compound & symmetry & system & method & remark & result \\
\hline
Y$_{2}$FeIr$_{4}$Ge$_{3}$ & P$\bar{4}$m2 & - & r²SCAN & - & field gradient Vzz (Y) -2.60 ×10²¹ V/m²; field gradient's asymmetry (Y) 0.96; field gradient Vzz (Fe) 0.50 ×10²¹ V/m²; field gradient's asymmetry (Fe) 0.00 \\
V$_{4}$As$_{2}$N & Pbam & - & r²SCAN & - & electrons per atom (filled shells, N 2p) 4.1; band centre from the Fermi level (filled shells, N 2p) -6.17 eV \\
Cs₂NaYH₆ & Fm3̄m, no. 225 & - & PBEsol ΔSCF, scaled to measurement & - & estimated energy of Ce³⁺'s lowest 4f-5d absorption 2.45 eV \\
As$_{3}$Se$_{2}$ & R$\bar{3}$m & - & rev-vdW-DF2 & - & volume 22.2 Å³ per atom \\
ScZrRuIr (110) & F$\bar{4}$3m & 4.5 Å film & PBEsol+DMFT & - & calculated band gap 0.00 eV \\
Sr$_{2}$Bi$_{2}$O$_{2}$Te$_{3}$ (20$\bar{1}$) & C2/m & - & r2SCAN+rVV10 & - & surface semilocal electron affinity 3.73 eV; surface semilocal ionisation energy 4.62 eV \\
Sr2AuGa3 & P-6m2 & - & r²SCAN & - & energy of formation -0.63 eV per atom \\
MgNiSn & Pnma & - & r²SCAN & - & permittivity at 633 nm (ε1) -2.4; permittivity at 633 nm (ε2) 10 \\
wurtzite AlN & P63mc & Be on Al's site, in the growth that favours it most & r2SCAN with HSE06 band edges & further charges may be stable & formation energy with Fermi level in mid gap 0.95 eV \\
K3NpF6 & P21/c & - & r2SCAN+U & - & net moment 0.40 μB per atom \\
CaHf4N5 & R-3m & - & r²SCAN & - & resistivity times mean free path along worst axis 36.4 ×10⁻¹⁶ Ω m² \\
Ba$_{2}$MgRh$_{4}$Sn$_{3}$ & P$\bar{4}$m2 & - & r²SCAN & - & states at the Fermi level 0.46 per eV per atom \\
TlNpF$_{5}$ & Immm & - & r2SCAN+U & - & nearest neighbours (Np–F) 2.12 Å; nearest neighbours (Tl–F) 2.71 Å \\
TiAuZn & P-62m & - & r²SCAN & - & interband ε2 (0.5 eV) 35; interband ε2 (0.75 eV) 33; interband ε2 (1 eV) 40; interband ε2 (1.25 eV) 41; interband ε2 (1.5 eV) 37; interband ε2 (2 eV) 25 \\
Sc2MoO6 & P42/mnm & - & perturbation theory (r2SCAN) & - & electronic permittivity, as AMSET was given it 5.7 \\
NbRh$_{3}$ (100) contact to ZnGa$_{2}$Se$_{4}$ (100) & - & - & r2SCAN+rVV10 with HSE06 band edges & this method failed a lab check: a barrier's change between two metals on one substrate & electron barrier 1.55 eV; hole barrier 0.87 eV \\
UO2Cl2 & Pnma & - & r²SCAN & - & electron mass (along b) 9.3 m_e \\
Ba$_{3}$Co$_{2}$RuO$_{9}$ & Cm & - & r²SCAN & - & Neel temperature 51 K; mean field temperature 119 K; Curie Weiss temperature -78 K; magnon bandwidth 59 meV; fastest magnon speed 9.8 km/s; slowest magnon speed 4.6 km/s \\
6H-Ba$_{3}$SrTa$_{2}$O$_{9}$ & - & - & r²SCAN & - & highest mode slope 7.4 cm-1/GPa; highest mode Gruneisen parameter 0.81; least Gruneisen parameter of modes from 50 cm-1 -0.8; bulk modulus 89 GPa \\
Ti$_{3}$Nb & P6$_{3}$/mmc & - & r²SCAN & - & colour CIELAB (L*) 83; colour CIELAB (a*) -1; colour CIELAB (b*) 5; colour CIELAB (C*) 5 \\
BaZnOTe & P3m1 & - & HSE06 & - & mean electron mass 0.18 electron masses \\
PdAuF6 & P21/c & - & r2SCAN+rVV10 & - & energy above hull 59 meV/atom; cohesive energy 2.97 eV/atom; density 6.39 g/cm³; formation energy with spin-orbit coupling -1.275 eV/atom \\
RuIr$_{3}$Co (100) & C2/m & 9.7 Å film & vdW-DF2 & doubtful: it includes the strain energy of another functional's geometry & surface energy 2.11 J/m² \\
Fe3GaAl2 & Pmmm & - & r²SCAN & - & density 6.38 g/cm³; energy above competing phases 42 meV/atom; cohesive energy 4.17 eV/atom; states at Fermi level 0.22 per eV per atom \\
La7Ru2Ge2 & Imm2 & - & r²SCAN & - & mean interband ε2 from 800 to 2500 nm 32 \\
Pt2Mo-type VNi$_{2}$ & Immm & +2% uniaxial strain along [001] & HSE06 & - & lowest optical phonon at the zone centre (negative if imaginary) 186.9 cm⁻¹ \\
MgAlBO$_{4}$ & Pnma & at 600 K & r²SCAN & - & median free path (heat carriers) 16 nm; median speed (heat carriers) 5.5 km/s; median lifetime (heat carriers) 2.6 ps \\
Fe$_{7}$Co$_{16}$BeSn$_{7}$P & I4mm & - & r²SCAN & - & bulk modulus 184 GPa \\
AgInGeSe$_{4}$ & I$\bar{4}$ & - & HSE06 & - & lattice thermal conductivity along a at 300 K by the Boltzmann equation in HSE06 2.32 W/(m K); lattice thermal conductivity along b at 300 K by the Boltzmann equation in HSE06 2.32 W/(m K); lattice thermal conductivity along c at 300 K by the Boltzmann equation in HSE06 2.35 W/(m K); free path beyond which half of the heat is carried at 300 K by the Boltzmann equation in HSE06 81.1 nm; mean lattice thermal conductivity with one isotope of each element at 300 K by the Boltzmann equation in HSE06 2.34 W/(m K); share of the heat-carrying phonons' scattering that is by four-phonon collisions at 300 K by the Boltzmann equation in HSE06 14.7 % \\
Li2PdGe & F-43m & - & r2SCAN+rVV10 & - & width of the hyperbolic range of photon energy 0.00 eV; chroma C* 33; lightness L* 93; redness a* -6; yellowness b* 32; least plasma energy over polarisations 7.50 eV \\
LaAgZnF$_{6}$ & P4$_{2}$nm & - & r²SCAN & - & energy of formation -3.00 eV per atom \\
Ni3Zn2Al & P-3m1 & - & r²SCAN & - & quadrupole coupling size (Al) 0.731 MHz; highest NQR line (Al) 0.219 MHz \\